The measured first ionization energy of niobium is 6.76 eV. The measured first ionization energy of molybdenum is 7.09 eV. In the gas phase, technetium has a first ionization energy of 7.12 eV as a free atom. For ruthenium, the first ionization energy is 7.36 eV. The first ionization energy of rhodium is 7.46 eV. The first ionization energy of palladium is 8.34 eV.